Simulation summary

| crystal | space group | system | method | result | expt. |
|---|---|---|---|---|---|
| O-bridged dimer H3C–Si–O–Si(NH)–OH (strain ε = +0.5%) | - | - | GGA-PBE | strain and crowding energy 0.81 eV per dimer; ionisation energy 3.56 eV | - |
| sodium hydroselenide | Pmn2_1, orthorhombic | - | r²SCAN | theoretical band gap 3.1 eV | - |
| B3O3S | P-1 | - | r²SCAN+rVV10 | density 2.26 g/cm³; energy above competing phases 59 meV/atom; cohesive energy 6.29 eV/atom | - |
| disodium selenate | Fddd, orthorhombic | - | GGA-PBE | net magnetic moment 0.0 μB/atom | - |
| rock-salt CaS | Fm-3m | - | GGA-PBE | mean electron effective mass 0.41 m_e | - |
| Ir2Al2Si | P-3m1, trigonal | - | r²SCAN | density 10.32 g/cm³; cohesive energy 6.02 eV/atom; states at Fermi level 0.35 per eV per atom | - |
| ordered Ta0.25Nb0.75 | P4/mmm, tetragonal | - | GGA-PBEsol | lowest optical phonon at the zone centre (negative if imaginary) 100.3 cm⁻¹; resistivity from phonons at 300 K (in the basal plane) 17.98 μΩ cm; resistivity from phonons at 300 K (along c) 16.93 μΩ cm; electron-phonon coupling constant λ 1.199; electrons' mean free path at 300 K 2.759 nm | - |
| Ruddlesden-Popper Ba2ZrS4 | - | - | r²SCAN | density 4.18 g/cm³; energy above competing phases -3 meV/atom; cohesive energy 5.31 eV/atom | - |
| Y3TlZn2 | P-3m1 | - | GGA-PBEsol | density 7.119 g/cm³; mean distance to the nearest neighbour 3.024 Å; lattice constant a 5.086 Å; lattice constant c 6.267 Å; mean distance from Tl to its 8 nearest neighbours 3.146 Å; mean distance from Zn to its 8 nearest neighbours 3.109 Å | - |
| wurtzite aluminium nitride | - | +0.75% strain applied along the [11-20] axis | TPSS | energy relative to the unstrained cell 0.561 meV/atom; uniaxial stress, positive in tension 2.371 GPa | - |
| samarium(III) phosphate | P6_222, hexagonal | - | r²SCAN | volume 15 Å³/atom | SmPO4 (P21/c): volume 11.85 Å³/atom (diffraction) |
| barium diiodide | Pnma, orthorhombic | - | HSE | theoretical least direct gap 4.80 eV | - |